Computed values

Formula & Symmetry & Case & Functional & Remark & Result & observed \\
\hline
(111)-oriented NbMo$_5$ surface & Cmmm, orthorhombic & - & r2SCAN & - & γ$_{surf}$ 3.29 J m⁻² & - \\
(210)-oriented inverse perovskite Sc$_3$InC surface & - & - & r2SCAN+rVV10 & - & work function Φ 3.35 eV & - \\
2H-molybdenum disulfide & P6$_3$/mmc, hexagonal & Mo-site Ba & HSE06 & further charges may be stable & emission FWHM at 300 K for electron capture in charge state 0 0.19 eV & - \\
I4/mmm MoSi2(101) on C2/c Cu6Sn5(001) & - & - & r2SCAN+rVV10 & - & work of interfacial separation 2.30 J m⁻²; smallest cross-interface atomic separation 2.33 Å; contact potential difference Φ(MoSi$_2$) − Φ(Cu$_6$Sn$_5$) 0.68 eV & - \\
VPdGeSi & Pmn2$_1$, orthorhombic & in the HfPdGeSi lattice & r2SCAN+D3(BJ)-ATM & - & magnetization M 0.51 μB/atom & - \\
LaRuCu & Imma, orthorhombic & - & r2SCAN & - & ε$_2$^inter(0.5 eV) 68; ε$_2$^inter(0.75 eV) 40; ε$_2$^inter(1 eV) 30; ε$_2$^inter(1.25 eV) 36; ε$_2$^inter(1.5 eV) 40; ε$_2$^inter(2 eV) 24 & - \\
Ag$_2$ZnGeTe$_4$ & I-4, tetragonal & - & HSE06 + SOC & - & relaxation-time-normalized electrical conductivity of the undoped crystal parallel to the a axis at 600 K 0.0026 ×10¹⁸ per Ω m s; relaxation-time-normalized electrical conductivity of the undoped crystal parallel to the a axis at 900 K 0.059 ×10¹⁸ per Ω m s; σ$_{cc}$/τ at zero doping and T = 600 K 0.0026 ×10¹⁸ per Ω m s; σ$_{cc}$/τ at zero doping and T = 900 K 0.053 ×10¹⁸ per Ω m s & - \\
(112)-oriented Cd$_{14}$SnTe$_{16}$ surface & I-42m, tetragonal & - & r2SCAN+rVV10 & - & γ$_{surf}$ 0.44 J m⁻² & - \\
Ca5Co2Sc2O12 & C2 & - & r2SCAN+U & without LO-TO splitting & highest optical phonon frequency at Γ 649 cm⁻¹ & - \\
tetragonal DyPd2Ge2 & I4/mmm & - & r2SCAN & - & bulk elastic modulus 125 GPa & - \\
VZn$_2$Al & P4/mmm, tetragonal & - & r2SCAN & - & bulk elastic modulus 104 GPa & - \\
Pt3In & I4/mmm & - & r2SCAN & - & optical reflectivity R at 450 nm 58 %; optical reflectivity R at 550 nm 64 %; optical reflectivity R at 633 nm 67 %; optical reflectivity R at 650 nm 66 % & - \\
Sr(10-10) (P6$_3$/mmc)/CuGaO$_2$(01-12) (R-3m) & - & - & r2SCAN+rVV10 & this method failed a lab check: work of separation & work of interfacial separation 1.24 J m⁻² & - \\
Cu3RhF9 & Cc & - & r2SCAN+U & - & n(Cu 3d) per atom summed over filled states 9.1; centroid of the occupied Cu 3d PDOS (E$_{VBM}$ = 0) -4.00 eV; n(Rh 4d) per atom summed over filled states 7.0; centroid of the occupied Rh 4d PDOS (E$_{VBM}$ = 0) -1.83 eV; n(F 2p) per atom summed over filled states 5.7; centroid of the occupied F 2p PDOS (E$_{VBM}$ = 0) -4.20 eV & - \\
In$_4$SnTe$_3$ & I4/mcm, tetragonal & - & HSE06 & - & calculated band-gap energy 0.00 eV & - \\
Sr$_8$Cr$_3$N$_8$ & C2/m, monoclinic & - & r2SCAN & - & Cr–N nearest-neighbor distance 1.70 Å; Sr–N nearest-neighbor distance 2.53 Å & - \\
Hf8C2O & C2/m & - & r2SCAN & - & Young's modulus (Y) 217 GPa; Poisson's coefficient ν 0.27; theoretical density 12.8 g/cc; bulk modulus of elasticity 154 GPa & - \\
CsKRuO$_4$ & P2$_1$/m, monoclinic & - & HSE06 & - & largest absolute integrated magnetization in any Ru atomic sphere 0.83 μ_B; largest absolute integrated magnetization in any O atomic sphere 0.18 μ_B & - \\
SrCd$_2$P$_2$ & P-3m1, trigonal & - & HSE06 & - & calculated band-gap energy 1.39 eV & band gap = 1.29 eV (a direct gap, at 298 K, by photoluminescence, on a powder) \\
La$_3$Zn$_8$Ga$_3$ & C2/m, monoclinic & - & r2SCAN & metallic, and in good metals electrons carry most of the heat & ratio of bulk to shear moduli (K/G) 1.81; longitudinal wave speed c$_L$ 4.23 km/s; shear wave velocity 2.39 km/s; v$_m$ 2.66 km/s; Debye temp. 293 K; minimum lattice thermal conductivity 0.69 W/mK & - \\
ordered Ni$_3$Sn$_{0.75}$Ge$_{0.25}$ & P4/mmm, tetragonal & - & r2SCAN & - & magnetisation μ$_{0M}$ 0.032 T; spin polarisation P(E$_F$) -48 % & - \\
MgNi$_2$Ge$_2$ & I4/mmm, tetragonal & - & r2SCAN & - & theoretical density 6.31 g/cc; formation energy with respect to competing phases 101 meV/atom; cohesive energy per atom 3.98 eV per atom; density of states at the Fermi level 0.52 per eV per atom & - \\
YIn$_3$Np$_2$Te$_6$ & C2/m, monoclinic & - & r2SCAN+rVV10 & - & E$_f$ -0.99 eV per atom & - \\
Ti$_2$TaC$_2$ & C2/c, monoclinic & - & r2SCAN & - & absorption cross section per particle volume (C$_{abs}$/V) for a small sphere immersed in water, 400 to 700 nm 15 μm²/μm³; absorption cross section per particle volume (C$_{abs}$/V) for a small sphere immersed in water, 700 to 1350 nm 5.9 μm²/μm³ & - \\
ScMgCu$_2$Ga$_2$ & P-3m1, trigonal & - & r2SCAN & - & ρλ product along the least favorable axis 13.2 ×10⁻¹⁶ Ω m² & - \\
ordered InI$_{0.25}$Br$_{0.25}$Cl$_{0.5}$ & P2/m, monoclinic & - & r2SCAN+rVV10 & - & mean atoms-in-molecules (AIM) basin volume for In 28.6 Å3; mean atoms-in-molecules (AIM) basin volume for I 40.3 Å3; mean atoms-in-molecules (AIM) basin volume for Br 33.4 Å3; mean atoms-in-molecules (AIM) basin volume for Cl 30.3 Å3 & - \\
ordered Hf$_{0.25}$Ti$_{0.75}$O$_2$ & P-1, triclinic & Hf-site Al & r2SCAN with HSE06 band edges & - & zero-phonon line for electron capture in charge state 0 3.09 eV; relaxation energy E$_{rel}$ (electron capture, initial charge 0) 0.82 eV; avg. phonon energy (e⁻ capture at q = 0) 66 meV; lower bound on the Huang–Rhys factor S for electron capture in charge state 0 12.4; classical energy barrier to non-radiative electron capture by the defect in charge state 0 1.59 eV; PL peak position for radiative electron capture by the 0 charge state 2.28 eV & - \\
UCu$_2$P$_2$O$_{10}$ & C2/m, monoclinic & - & r2SCAN & doubtful & CBM effective mass 3.00 mₑ & - \\
CoV2O6 & C2/c & - & r2SCAN+U & - & V–O nearest-neighbor distance 1.65 Å; Co–O nearest-neighbor distance 2.02 Å & - \\
NaAlSi & P4/nmm & - & r2SCAN & - & n(Al 3p) per atom summed over filled states 2.0; mean energy of the filled aluminum 3p states measured from the Fermi level -4.86 eV; n(Si 3p) per atom summed over filled states 3.4; mean energy of the filled silicon 3p states measured from the Fermi level -2.55 eV & - \\
Sr5OS4 & I4 & electrons & HSE06 + SOC & - & Seebeck coefficient (1e+18 cm⁻³ doping, 900 K) -648 uV/K; Seebeck coefficient (1e+19 cm⁻³ doping, 900 K) -450 uV/K; Seebeck coefficient (1e+20 cm⁻³ doping, 900 K) -256 uV/K; Seebeck coefficient (1e+21 cm⁻³ doping, 900 K) -87 uV/K & - \\
Sr$_7$Sc$_6$ZrO$_{18}$ & R-3, rhombohedral & - & HSE06 & - & calculated band-gap energy 4.81 eV & - \\